Within EV93, tetragonal SrNbNO2 (space group I4cm) (uniaxially strained by +1% along [110]) is found to have a calculated band gap of 1.52 eV. In the lab, unstrained SrNbNO2 (perovskite) shows an optical gap of 1.8 eV.

trigonal Sr3AlTi2O9 (space group P-3m1) was studied in HSE06 hybrid DFT, where its calculated band gap equals 0.00 eV.

Within HSE06 hybrid DFT, orthorhombic ordered SrTe0.5Se2.5 (space group P21212) is found to have a calculated band gap of 0.34 eV.

Within HSE06 hybrid DFT, tetragonal CrGeRuO6 (space group P42nm) is found to have a calculated band gap of 1.27 eV.

Within HSE06 hybrid DFT, monoclinic MgAu4Ge (space group C2/c) is found to have a calculated band gap of 0.00 eV.

CuTeAsSe (space group R3m) was studied in rVV10, where its calculated band gap equals 0.29 eV.

Within rev-vdW-DF2, trigonal mercuric telluride (space group P-3m1) is found to have a calculated band gap of 0.00 eV. In experiments on HgTe (phase not stated), the band gap is 0.0 eV (zero-gap material).

triclinic strontium metasilicate (space group P-1) was studied in HSE06 hybrid DFT, where its calculated band gap equals 6.19 eV.

Within HSE06 hybrid DFT, cubic SnP2 (space group Pa-3) is found to have a calculated band gap of 0.00 eV.

triclinic C28H28N2O8 (space group P-1) was studied in HSE06 hybrid DFT, where its calculated band gap equals 3.78 eV.

rhombohedral ordered Sn0.125Ge0.875Te (space group R3m) was studied in HSE06 hybrid DFT, where its calculated band gap equals 0.55 eV.

monoclinic C17H11NO (space group Pc) was studied in HSE06 hybrid DFT, where its calculated band gap equals 2.37 eV.

Within HSE06 hybrid DFT, Pb2FeRuO6 (space group I4mm) is found to have a calculated band gap of 1.60 eV.

Within r2SCAN meta-GGA, Ga5N3O3 (space group Pmm2) (on the lattice of Al5N3O3) is found to have a calculated band gap of 2.40 eV.

The (100) surface of Sr5N2S2 (space group C2/m) (11.3 Å film) was studied in HSE06 hybrid DFT, where its calculated band gap equals 1.75 eV.

Within PBE0, scheelite hafnium germanate is found to have a calculated band gap of 7.00 eV.

Within r2SCAN meta-GGA, tetragonal BaCu2F8 (space group I-4) is found to have a calculated band gap of 1.94 eV.

Within r2SCAN+rVV10, hexagonal KSnSb (space group P63mc) is found to have a calculated band gap of 0.58 eV. In the lab, KSnSb (P63mc) shows an optical gap of 0.54 eV (from a Tauc plot for an indirect gap, at an unstated temperature, by diffuse reflectance).

cubic BaAcGaTiO6 (space group F-43m) was studied in r2SCANh, where its calculated band gap equals 4.44 eV.

β-zinc oxalate was studied in r2SCAN+rVV10, where its calculated band gap equals 3.67 eV.

Within G0W0@r2SCAN, defect chalcopyrite zinc thiogallate (at the r²SCAN equilibrium geometry) is found to have a calculated band gap of 3.99 eV.

hexagonal HfMo6P4 (space group P-6m2) (at a pressure of 3 GPa) was studied in HSE06 hybrid DFT, where its calculated band gap equals 0.00 eV.

monoclinic CrNb2Mo2O14 (space group Cm) was studied in HSE06 hybrid DFT, where its calculated band gap equals 2.86 eV.

orthorhombic La4FeIr5 (space group Pbam) was studied in r2SCAN meta-GGA, where its calculated band gap equals 0.00 eV.